DFT results

Task: estimate the r²SCAN+rVV10 result for NpRbH₂Cl₈ (space group P1̄).
Answer: energy above hull 24 meV/atom, cohesive energy 3.28 eV/atom, density 3.00 g/cm³ and formation energy with spin-orbit coupling -1.550 eV/atom

Q: What does r2SCAN give for PaMnH6 (space group R-3m)?
A: The distance to the next valence band is 0.32 eV.

Q: What does r²SCAN+rVV10 give for La₂MgNiBi intermetallic (space group P4/mmm)?
A: The field gradient Vzz (La) is -10.7 ×10²¹ V/m², the field gradient's asymmetry (La) is 0.78, the quadrupole coupling size (La) is 53.1 MHz, the highest NQR line (La) is 10.6 MHz, the field gradient Vzz (Mg) is -5.42 ×10²¹ V/m² and the field gradient's asymmetry (Mg) is 0.00.

Q: What does r2SCAN give for Pr5Sn3 (space group I4/mcm)?
A: The elastic constant (C11) is 107 GPa, the elastic constant (C12) is 42.9 GPa, the elastic constant (C13) is 28.1 GPa, the elastic constant (C33) is 68.8 GPa, the elastic constant (C44) is 11.8 GPa and the elastic constant (C66) is 36.2 GPa.

Task: estimate the r2SCAN result for Na₃CaCO₇P (space group P2₁/m).
Answer: hole mass (along a) 2.5 m_e

When GeO2 (P42/mnm) is measured, the volume is 9.23 Å³/atom (diffraction).
Task: estimate the r2SCAN result for germanium dioxide (space group P2₁).
Answer: volume 16.3 Å³/atom

Task: estimate the r²SCAN+rVV10 with HSE06 band edges result for Cs on the Pr site in cesium praseodymium sulfide CsPrS₂ (space group R3̄m) (remark: further charges may be stable).
Answer: unpaired electrons outside 4f shells (charge -1) 1 and unpaired electrons outside 4f shells (charge -2) 0.00

Q: What does r²SCAN+rVV10 give for C₁₂H₁₀Cl₂CuN₂O₅ (space group P1̄)?
A: The formation energy is -0.44 eV/atom.

Task: estimate the r²SCAN shifted to the HSE06 gap result for briartite (FeCu₂GeS₄).
Answer: computed onset above band gap 0.39 eV, onset of direct absorption at 10 per μm 2.46 eV, direct absorption at 589 nm 0.00 per μm and efficiency of an ideal solar cell 0.5 μm thick by direct absorption 13.1 %

Q: What does HSE06+SOC give for the junction between CdSSe (Se fraction 0.125) and CdS₀.₆₂₅Se₀.₁₈₇₅Te₀.₁₈₇₅ on a (001) InP substrate?
A: The electron barrier from the first layer into the second is 0.018 eV, the hole barrier from the first layer into the second is -0.552 eV, the computed first layer's gap is 1.969 eV and the computed second layer's gap is 1.434 eV.

Q: What does r2SCAN give for Mg2Cr3TiS8 (space group R-3m)?
A: The magnetisation is 0.43 T.

Task: estimate the r2SCAN result for AlCaNaSi₂O₇ (space group Cmm2).
Answer: volume 12.2 Å³/atom

Q: What does PBEsol give for the lanthanum yttrium aluminum oxide LaYAl₂O₆ (space group R32)?
A: The hole mass (harmonic mean over directions) is 0.992 m_e.

Q: What does r²SCAN+rVV10 give for the barium platinum arsenide Ba₃PtAs₄ (space group Immm)?
A: The interband ε2 (0.5 eV) is 7.7, the interband ε2 (0.75 eV) is 4.2, the interband ε2 (1 eV) is 4.8, the interband ε2 (1.25 eV) is 5.6, the interband ε2 (1.5 eV) is 7.1 and the interband ε2 (2 eV) is 7.9.

Q: What does HSE06 give for the magnesium tin sulfide Mg₄Sn₃S₇ (space group Imm2) (P = 1 GPa)?
A: The volume is 20.6 Å³/atom.

Task: estimate the r²SCAN+U result for Ni2UO2(PO4)2 (space group C2/m).
Answer: energy above hull 0.0 meV/atom and density 5.13 g/cm³

Q: What does r2SCAN give for the barium palladium gallium silicide Ba₂Pd₆GaSi (space group C2/m)?
A: The interband ε2 (0.5 eV) is 44, the interband ε2 (0.75 eV) is 30, the interband ε2 (1 eV) is 19, the interband ε2 (1.25 eV) is 17, the interband ε2 (1.5 eV) is 18 and the interband ε2 (2 eV) is 17.

Q: What does r2SCAN give for YMg14Cu (space group P-6m2)?
A: The nearest neighbours (Mg–Cu) is 2.98 Å, the nearest neighbours (Mg–Mg) is 3.04 Å and the nearest neighbours (Y–Mg) is 3.20 Å.

Q: What does r2SCAN give for Rh₃InAl₂ intermetallic (space group P4/mmm)?
A: The electrons per atom (filled shells, Al 3p) is 2.0 and the band centre from the Fermi level (filled shells, Al 3p) is -4.42 eV.

Task: estimate the r2SCAN result for the hafnium titanium rhodium antimonide HfTiRh₂Sb₂ (space group Pm).
Answer: formation energy -0.99 eV/atom

Task: estimate the r²SCAN+rVV10 shifted to the HSE06 gap result for the barium cadmium bromide Ba₂CdBr₆ (space group P2₁/c).
Answer: refractive index at 589 nm (along a) 1.93, refractive index at 589 nm (along b) 1.95 and refractive index at 589 nm (perpendicular to the ab plane) 1.95

Task: estimate the r2SCAN result for Sr₂MgSn₈ intermetallic (space group P4/mmm).
Answer: mean Bader basin volume (Sr) 19.1 Å³, mean Bader basin volume (Mg) 6.5 Å³ and mean Bader basin volume (Sn) 33.3 Å³

Task: estimate the r2SCAN result for Sc3Hf2N4 (space group C2/m).
Answer: density 7.89 g/cm³, energy above competing phases 76 meV/atom, cohesive energy 6.75 eV/atom and states at Fermi level 0.31 per eV per atom

Q: What does r2SCAN give for Pt₃Cu₆Au intermetallic (space group P2₁/m)?
A: The states at the Fermi level per eV per atom of its element (Pt 5d) is 0.39, the states at the Fermi level per eV per atom of its element (Cu 3d) is 0.15 and the states at the Fermi level per eV per atom of its element (Au 5d) is 0.053.